DFT results

Calculations on 2H beta-gallium monoselenide (at 2 GPa) with r2SCAN+D3(BJ) yield a computed smallest direct gap of 1.482 eV. In experiments on GaSe (P63/mmc) at ambient pressure, the smallest direct gap is 1.97 eV (powder, diffuse reflectance).
With r²SCAN, we obtain for Gd2SiO4Te (space group Pbcm) (at 300 K) a lattice thermal conductivity (a) of 2.4 W/(m K), a lattice thermal conductivity (b) of 3.3 W/(m K) and a lattice thermal conductivity (c) of 2.0 W/(m K).
Calculations on tetragonal Pd₅ZrCa₄ (space group P4/mmm, #123) with r²SCAN yield a bulk modulus of 70 GPa.
With r²SCAN, we obtain for orthorhombic Zn₅Ag₆Cu (space group Immm, #71) an interband ε2 (0.5 eV) of 41, an interband ε2 (0.75 eV) of 10, an interband ε2 (1 eV) of 4.2, an interband ε2 (1.25 eV) of 2.2, an interband ε2 (1.5 eV) of 1.6 and an interband ε2 (2 eV) of 3.8.
With r²SCAN, we obtain for a (010) slab of monoclinic BaN₃Cl (space group P2₁/m, #11) (top layer BaN₃Cl, then BaN₃Cl) an outer atoms move out from slab middle (Ba) of -0.20 Å, an outer atoms move out from slab middle (N) of -0.11 Å and an outer atoms move out from slab middle (Cl) of 0.22 Å.
Calculations on monoclinic CdAg₂SiTe₃Se (space group Cm, #8) with r2SCAN+rVV10 and r2SCAN yield an electron Frohlich coupling of 0.234, an electron polaron binding of 4.5 meV, an electron polaron mass of 0.11 m_e and a mean longitudinal polar phonon of 19 meV.
Calculations on Cu3Au-type Cu₃Pt (+2.4% biaxial strain in the (001) plane) with SevenNet-0 (machine-learned potential) yield a lowest optical phonon at the zone centre (negative if imaginary) of 94.00 cm⁻¹.
Calculations on tetragonal MnKCsF₄ (space group I4mm, #107) with HSE06 yield a sizes of the largest moments within atomic spheres (Mn) of 4.23 μB.
With r²SCAN, we obtain for Cd2ScTaO6 (space group P21/c) a computed least direct gap with spin-orbit coupling of 3.27 eV.
With G0W0 from r2SCAN (with r2SCAN's spin-orbit coupling added), we obtain for cubic MgTe (magnesium telluride) (space group F4̄3m, #216) a computed least direct gap by G0W0 with spin-orbit coupling of 3.93 eV and a computed excess of the least direct gap over the band gap by G0W0 with spin-orbit coupling of 0.00 eV.
With HSE06, we obtain for MgTi2O5 (space group C2/c) a computed least direct gap of 4.50 eV. Experiment gives MgTi2O5 (Cmcm) a band gap of 3.6 eV (298 K).
Calculations on triclinic C₄H₈AgFN₈ (space group P1̄, #2) with r2SCAN+rVV10 yield an electron density of states mass of 3.0 m_e, an effective density of conduction states at 300 K of 1.3e+20 per cm³, a distance to the next conduction band of 0.31 eV, a hole mass of 4.1 m_e, a hole density of states mass of 3.8 m_e and an effective density of valence states at 300 K of 1.9e+20 per cm³.
Calculations on orthorhombic CoBa₄S₅ (space group Pmc2₁, #26) with r²SCAN yield a largest atomic moment of 2.36 μB, a magnetisation of 0.00 T and a lead of parallel spins over the best other order of -24 meV per magnetic atom.
With r²SCAN, we obtain for a random alloy of CoAl0.233Zr0.767 (space group Pm-3m) an energy of formation of -0.3 eV/atom.
Calculations on rhombohedral Ni₈MnZr₃ (space group R3m, #160) with r²SCAN yield a volume of 13 Å³/atom.
With HSE06, we obtain for a (210) slab of rock-salt nickelous oxide (top layer NiO, then NiO, from the bulk band edges) a surface electron affinity of 1.5 eV. Experiment gives NiO (Fm-3m) a surface electron affinity of 1.8 eV (given as conduction band level).
Calculations on Rh2SnTe (space group P21/c) with r²SCAN yield a states at the Fermi level of 0.42 per eV per atom.
With r²SCAN, we obtain for SrGa2Al2 (space group I4/mmm) a states at the Fermi level per eV per atom of its element (Sr 4d) of 0.16, a states at the Fermi level per eV per atom of its element (Ga 4s) of 0.060, a states at the Fermi level per eV per atom of its element (Ga 4p) of 0.19 and a states at the Fermi level per eV per atom of its element (Al 3p) of 0.19.
Calculations on cubic Cu₇Ru (space group Fm3̄m, #225) with r²SCAN yield an energy of formation of 0.1 eV/atom.
With r2SCAN+U, we obtain for monoclinic Ni₂CuF₆ (space group C2/m, #12) a computed band gap of 0.9 eV.
Calculations on CaCu5-type lanthanum pentanickel with revPBE+D3 yield a bulk modulus of 150 GPa. Measurements on LaNi5 (P6/mmm) find a bulk modulus of 137.4 GPa (ultrasound).
Calculations on Sc6C3P (space group P21/m) with r²SCAN yield an electrons per atom (filled shells, Sc 3d) of 1.8, an electrons per atom (filled shells, C 2p) of 3.5, a band centre from the Fermi level (filled shells, C 2p) of -2.51 eV, an electrons per atom (filled shells, P 3p) of 4.1 and a band centre from the Fermi level (filled shells, P 3p) of -3.52 eV.
With r²SCAN, we obtain for tetragonal ordered BeSe₀.₅S₀.₅ (space group I4̄2d, #122) (at 300 K) a lattice thermal conductivity of 55 W/(m K), an isotopically pure lattice thermal conductivity of 67 W/(m K), a lattice thermal conductivity in 100 nm grains of 17 W/(m K), a lattice thermal diffusivity of 28 mm²/s, an isochoric heat capacity of 2.00 MJ/(m³ K) and a heat capacity weighted anharmonic linewidth percent of frequency of 0.30.
With r²SCAN, we obtain for tetragonal Pt₂Li₃P (space group I4₁/amd, #141) a states at the Fermi level per eV per atom of its element (Pt 5d) of 0.16 and a states at the Fermi level per eV per atom of its element (P 3p) of 0.48.